First-principles data

Formula	Space group	Case	Method	Volume [Å³/atom]	measured
tetragonal Rh$_{3}$Au$_{2}$Al$_{4}$	I4/mmm, #139	-	r2SCAN	14.3	-
Tl2CdSiTe4	I-42m	-	r2SCAN+rVV10	31.5	-
ZrCr2	Cmcm	-	r2SCAN	16.6	ZrCr2 (Fd-3m): volume = 15.65 Å³/atom (diffraction)
TaNi2Al	Fm-3m	-	AM05	12.9	-
orthorhombic Na$_{2}$TlCl$_{3}$	Pmc2$_{1}$, #26	-	r2SCAN+rVV10	25.0	-
Rh6FeIr	P-6m2	1 + 1 superlattice	MACE-MPA-0 (machine-learned potential)	14.0	-
Hf4Nb2Al3C3	C2/c	-	r2SCAN	15.8	-
rhombohedral Tl$_{2}$Ga$_{2}$Se$_{3}$Te	R3m, #160	-	r2SCAN+D3(BJ)	29.1	-